Calculated properties

1. SrIrZn2 (space group Cmcm, no. 63): DFT (r2SCAN) bulk resistivity times mean free path along the axis where the product is largest 27.4 ×10⁻¹⁶ Ω m²
2. LaFeSi (space group P4/nmm): DFT (r2SCAN) largest atomic magnetic moment 2.42 μ_B, spontaneous magnetization 0.00 T, Fermi-level spin polarization magnitude 0.00 %, ferromagnetic stabilization energy relative to the lowest competing magnetic order -154 meV per magnetic atom
3. Ba2Se3 (space group Cmc21, no. 36): r2SCAN+rVV10 vibrational free energy at 50 K 17 meV per atom, vibrational free energy at 100 K 8 meV per atom, vibrational free energy at 200 K -23 meV per atom, vibrational free energy at 298 K -66 meV per atom, vibrational free energy at 600 K -242 meV per atom, vibrational free energy at 1000 K -537 meV per atom
4. BaSiN2 (space group I-42d, no. 122), biaxially strained by +2.4% in the (110) plane, cell otherwise fixed: SOGGA11 frequency of the lowest Γ-point optical mode (negative values denote imaginary frequencies) 63.00 cm⁻¹, average high-frequency dielectric constant 5.948, directionally averaged long-wavelength refractive index 2.439
5. Y3CuZn2Al3 (space group P-62m, no. 189): DFT (PBEsol) frequency of the lowest Γ-point optical mode (negative values denote imaginary frequencies) 114.5 cm⁻¹, e-ph resistivity at 300 K (I ∥ ab) 64.35 μΩ·cm, c-axis ρe-ph at 300 K 53.07 μΩ·cm, electron-phonon mass enhancement parameter λ 0.395, average distance an electron travels between collisions at 300 K 4.492 nm
6. Cs2RbMg3H9 (space group R-3m, no. 166): DFT (r2SCAN) distance to the convex hull 4 meV per atom, cohesion energy 2.22 eV/atom, theoretical density 2.97 g/cc
7. Ba2In3Al5 (space group P-4m2, no. 115): DFT (r2SCAN) bare intraband plasma frequency ħω_p 3.75 eV, minimum unscreened ħω_p over polarizations 1.49 eV, lowest plasmon energy ħω_pl 11.30 eV, αs (opaque sample) 39 %, daylight transmission at 10 nm thickness 14 %, width of the photon-energy range with hyperbolic dispersion 0.00 eV
8. Sc6As5S (space group C2/m, no. 12): DFT (r2SCAN) bare intraband plasma frequency ħω_p 3.39 eV, lowest plasmon energy ħω_pl 0.82 eV, width of the transparency window above the plasmon 0.00 eV, αs (opaque sample) 60 %, daylight transmission at 10 nm thickness 34 %, width of the photon-energy range with hyperbolic dispersion 0.00 eV
9. Al5Sb3Te3 (space group Pmm2): r2SCAN+SOC (remark: The undoped crystal's own electrons and holes change the coefficient by 10 μV/K or more up to 10¹⁸ per cm³ at 900 K, and the second set's often at heavier doping and lower temperature too. Those values hang on the gap, and on giving electrons and holes the same relaxation time. r2SCAN usually makes a gap too narrow. HSE06 gives these bands a gap of 1.43 eV) Seebeck coefficient Sa of the undoped material at 900 K -49 μV/K, intrinsic b-axis thermopower at 600 K -1175 μV/K, intrinsic b-axis thermopower at 900 K -872 μV/K, intrinsic Seebeck coefficient along the c axis at 600 K -704 μV/K, intrinsic Seebeck coefficient along the c axis at 900 K -582 μV/K
10. TaMoMn4Al2 (space group P4/mmm, no. 123): DFT (PBEsol) largest atomic magnetic moment 0.86 μ_B, spontaneous magnetization 0.34 T, Fermi-level spin polarization magnitude 93 %, ferromagnetic stabilization energy relative to the lowest competing magnetic order 39 meV per magnetic atom
11. HfPd9In2 (space group P4/mmm, no. 123): DFT (r2SCAN) imaginary dielectric function ε2 (interband only) at 3 eV 12, imaginary dielectric function ε2 (interband only) at 5 eV 7.3
12. CaBi2SnO6 (space group R3, no. 146), +1% axial strain along [11-20] at fixed cross-section: r2SCAN+D3(BJ)-ATM average high-frequency dielectric constant 4.997, directionally averaged long-wavelength refractive index 2.236
13. La2Au2Si3 (space group Cmcm, no. 63): DFT (r2SCAN) orbital-resolved DOS at EF for La 5d (eV⁻¹ per La atom) 0.34, orbital-resolved DOS at EF for La 4f (eV⁻¹ per La atom) 0.080, orbital-resolved DOS at EF for Au 5d (eV⁻¹ per Au atom) 0.071, orbital-resolved DOS at EF for Si 3p (eV⁻¹ per Si atom) 0.16
14. AcSnRuO6 (space group P-31c, no. 163): hybrid DFT (HSE06) calculated energy gap 2.68 eV
15. TaNbW2B4 (space group Pmm2, no. 25): DFT (r2SCAN) number of electrons in occupied 2p states per B atom 2.5, EF-referenced center of mass of the occupied B 2p partial DOS -5.52 eV
16. AgZnF6 (space group R-3): hybrid DFT (HSE06) maximum absolute local magnetic moment on Ag (atomic-sphere integration) 0.40 μ_B, maximum absolute local magnetic moment on F (atomic-sphere integration) 0.20 μ_B
17. SrRe2O8 (space group P-3m1): r2SCAN+rVV10 B0 28 GPa
18. NaBeSb (space group P63/mmc, no. 194), elements: metals: r2SCAN+rVV10 minimum swap energy ΔE_swap over pairs of unlike atoms 2.90 eV
19. LaTaN2O (space group Fmmm, no. 69), +1.5% equibiaxial strain in (100): hybrid DFT (HSE06) calculated energy gap 1.61 eV; vs measured: unstrained LaTaN2O (monoclinic perovskite, C2/m): band gap 1.95 eV (powder, UV-vis diffuse reflectance)
20. LaCu4P3 (space group P4/mmm), O substituting for P (4-fold site), 1 in 12: WC (remark: doubtful: it includes the strain energy of another functional's geometry) substitutional energy -0.61 eV
21. La3RuBr3 (space group I4132, no. 214): r2SCAN+rVV10 reflection dip wavelength λ_dip 440 nm, reflectance R(λ_dip) 26 %
22. KCaPS4 (space group P21/m, no. 11): r2SCAN+SOC electronic band gap at the r2SCAN+SOC level 3.03 eV
23. Cu4HfSe4 (space group I-42m, no. 121): DFT (r2SCAN) number of electrons in occupied 3d states per Cu atom 9.8, mean energy of the filled copper 3d states measured from the valence band edge -2.00 eV, number of electrons in occupied 5d states per Hf atom 3.2, number of electrons in occupied 4p states per Se atom 4.7, mean energy of the filled selenium 4p states measured from the valence band edge -3.61 eV
24. Cs4InBr5 (space group I4, no. 79): r2SCAN+rVV10 average Bader charge of Cs 0.83 e, average Bader charge of In 0.67 e, average Bader charge of Br -0.80 e